Simulation summary

Mo3Cs2Sb3 (P-6m2, hexagonal) | a learned potential, quasi-harmonic to first order, on a structure that the potential relaxed and DFT didn't | average linear thermal expansion coefficient at room temperature (machine-learning potential) 16.5 ×10⁻⁶ K⁻¹ | MLIP-predicted mode-averaged Gruneisen parameter at room temperature 1.21 | (∂P/∂T)_V at room temperature from a machine-learned interatomic potential 1.53 MPa/K | axial thermal expansivity along a at room temperature using a machine-learned force field 18.4 ×10⁻⁶ K⁻¹ | b-axis CTE at room temperature (ML potential) 18.4 ×10⁻⁶ K⁻¹ | thermal expansion coefficient along the c axis at room temperature from a machine-learned potential 12.7 ×10⁻⁶ K⁻¹
WZnN2 (P6_3/mmc, hexagonal) | an optimally tuned hybrid (PBE-based) | tuned amount of Fock exchange in the short range 8.4 % | spread Ω of the Wannier function used in the optimal tuning 3.49 Å²
Zn2CaO3 (C2, monoclinic) | PBEsol | mean atomic volume 13.3 Å³ per atom
cesium selenide (Pbca, orthorhombic) | HSE06 | calculated band-gap energy 2.65 eV
1T-tantalum disulfide | optB86b-vdW | calculated band-gap energy 0.00 eV
LuAuTe2 (C2/m) | r2SCAN+rVV10 | mass density 7.60 g cm⁻³ | decomposition energy (negative if stable) 157 meV/atom | cohesive energy per atom 4.15 eV/atom
Li2BeTiO4 (C2221) | r²SCAN | magnetization M 0.00 μB per atom
GaBAs2 (P-4m2) | SCAN | mean atomic volume 17.9 Å³ per atom
zirconium monoiodide (P4/nmm, tetragonal) | rev-vdW-DF2 | mean atomic volume 30.7 Å³ per atom
Mn3CrO8 (C2/m) | r2SCAN+U | calculated direct band gap 0.68 eV
platinum(IV) iodide (C2/c, monoclinic) | HSE06 | calculated direct band gap 1.00 eV
CsCl-type ZnNd | r²SCAN | mean atomic volume 24.7 Å³ per atom [lab value: volume 24.45 Å³/atom (diffraction)]